{"compound": "triclinic Tl₂SiSe₃", "space_group": "P-1", "method": "DFT-r2SCAN", "lattice parameter a [Å]": 6.983, "lattice parameter b [Å]": 6.990, "c lattice constant [Å]": 8.785, "density ρ [g/cm^3]": 6.209, "average nearest-neighbor distance [Å]": 2.551, "mean bond length at the Tl site for 8-fold coordination [Å]": 3.523, "measured": "a = 6.875, b = 6.866, c = 8.731 Å (X-ray diffraction, on the paper's own axes), density = 6.49 g/cm³ (triclinic, X-ray density)"}
{"compound": "IrPdCuGa", "space_group": "F-43m", "method": "DFT-r2SCAN", "lattice parameter a [Å]": 5.994, "density ρ [g/cm^3]": 13.32, "average nearest-neighbor distance [Å]": 2.595, "shortest Cu–neighbor distance in the first coordination shell [Å]": 2.595, "longest Cu–neighbour distance in the first coordination sphere [Å]": 2.595}
{"compound": "rhombohedral SiBr₃", "space_group": "R-3", "method": "HSE06+D3", "remark": "doubtful: two programs disagree under rev-vdW-DF2", "lattice parameter a [Å]": 6.792, "c lattice constant [Å]": 22.04}
{"compound": "cubic EuRu₄Sb₁₂", "space_group": "Im-3", "method": "RPBE", "lattice parameter a [Å]": 9.463, "measured": "a = 9.282 Å (filled skutterudite)"}
{"compound": "V2TiSiC4", "space_group": "P3m1", "method": "DFT-r2SCAN", "lattice parameter a [Å]": 3.178, "c lattice constant [Å]": 10.53, "density ρ [g/cm^3]": 4.072, "average nearest-neighbor distance [Å]": 1.912, "shortest V–neighbor distance in the first coordination shell [Å]": 1.847, "longest V–neighbour distance in the first coordination sphere [Å]": 2.036}
{"compound": "monoclinic Ag₂Te₂Se", "space_group": "C2/m", "system": "-3% (001) biaxial strain", "method": "DFT-r2SCAN", "lattice parameter a [Å]": 7.049, "lattice parameter b [Å]": 4.030, "c lattice constant [Å]": 9.352, "density ρ [g/cm^3]": 7.122, "average nearest-neighbor distance [Å]": 2.741, "shortest Te–neighbor distance in the first coordination shell [Å]": 2.692}
{"compound": "Na2MgSnSe4", "space_group": "I-4", "system": "Pb substituting for Na (site 1 of 2), 1 in 8", "method": "DFT-PBEsol", "lattice parameter a [Å]": 6.989, "c lattice constant [Å]": 9.325, "average of the 4 shortest interatomic distances from the doping site [Å]": 2.973, "atomic volume change ΔΩ/Ω0 [%]": -0.671}
{"compound": "PdSeO4", "space_group": "C2/c", "system": "+2.4% uniaxial strain along [100]", "method": "DFT-PBEsol", "lattice parameter a [Å]": 7.957, "lattice parameter b [Å]": 6.211, "c lattice constant [Å]": 7.720, "density ρ [g/cm^3]": 4.382, "average nearest-neighbor distance [Å]": 1.734, "shortest O–neighbor distance in the first coordination shell [Å]": 1.680, "measured": "PdSeO4 (C2/c): a = 8.171, b = 5.286, c = 8.115 Å (single crystal, single-crystal X-ray diffraction, on the paper's own axes)"}
{"compound": "tetragonal ZrTaRu", "space_group": "I4mm", "method": "DFT-r2SCAN", "lattice parameter a [Å]": 3.202, "c lattice constant [Å]": 10.35, "density ρ [g/cm^3]": 11.68, "average nearest-neighbor distance [Å]": 2.765, "minimum distance between any two atoms [Å]": 2.724}
{"compound": "tetragonal ThOTe", "space_group": "P4/nmm", "method": "AM05", "lattice parameter a [Å]": 4.100, "c lattice constant [Å]": 7.513, "measured": "a = 4.128, c = 7.558 Å (diffraction)"}
{"compound": "orthorhombic EuI₂", "space_group": "Pbca", "method": "DFT-PBEsol", "lattice parameter a [Å]": 7.702, "lattice parameter b [Å]": 14.76, "c lattice constant [Å]": 8.077, "measured": "a = 7.83 Å (X-ray diffraction, on the paper's own axes)"}
{"compound": "beta-HfMo₂O₈", "system": "-1% (001) biaxial strain", "method": "DFT-r2SCAN", "lattice parameter a [Å]": 11.34, "c lattice constant [Å]": 7.446, "density ρ [g/cm^3]": 5.901, "average nearest-neighbor distance [Å]": 1.824, "shortest Hf–neighbor distance in the first coordination shell [Å]": 2.095, "longest Hf–neighbour distance in the first coordination sphere [Å]": 2.266, "measured": "HfMo2O8 (C2/c): a = 11.414, b = 7.91, c = 7.439 Å (powder X-ray diffraction, on the paper's own axes)"}
{"compound": "trigonal Ni₃Ga₂Al", "space_group": "P-3m1", "method": "DFT-r2SCAN", "lattice parameter a [Å]": 4.063, "c lattice constant [Å]": 4.972, "density ρ [g/cm^3]": 8.000, "average nearest-neighbor distance [Å]": 2.476}
{"compound": "orthorhombic CdHg₂Te₃", "space_group": "Pmm2", "system": "iodine at the tellurium position (I_Te) (site 2 of 4), sublattice concentration 1/12", "method": "DFT-r2SCAN", "lattice parameter a [Å]": 4.677, "lattice parameter b [Å]": 14.09, "c lattice constant [Å]": 6.616, "average of the 4 shortest interatomic distances from the doping site [Å]": 3.215, "atomic volume change ΔΩ/Ω0 [%]": 2.543}
{"compound": "tetragonal La₂Cu₄Ge₃As", "space_group": "P4mm", "system": "bismuth at the germanium position (Bi_Ge) (site 1 of 3), sublattice concentration 1/9", "method": "DFT-r2SCAN", "lattice parameter a [Å]": 4.263, "c lattice constant [Å]": 10.25, "average of the 5 shortest interatomic distances from the doping site [Å]": 2.739, "atomic volume change ΔΩ/Ω0 [%]": 2.702}
{"compound": "Na4HgP2", "space_group": "R-3m", "system": "-0.75% uniaxial strain along [0001]", "method": "DFT-PBEsol", "lattice parameter a [Å]": 4.977, "c lattice constant [Å]": 25.20, "density ρ [g/cm^3]": 3.266, "average nearest-neighbor distance [Å]": 2.675, "shortest Hg–neighbor distance in the first coordination shell [Å]": 2.379, "longest Hg–neighbour distance in the first coordination sphere [Å]": 2.379, "measured": "unstrained Na4HgP2 (R-3m): a = 5.008, c = 25.447 Å (diffraction)"}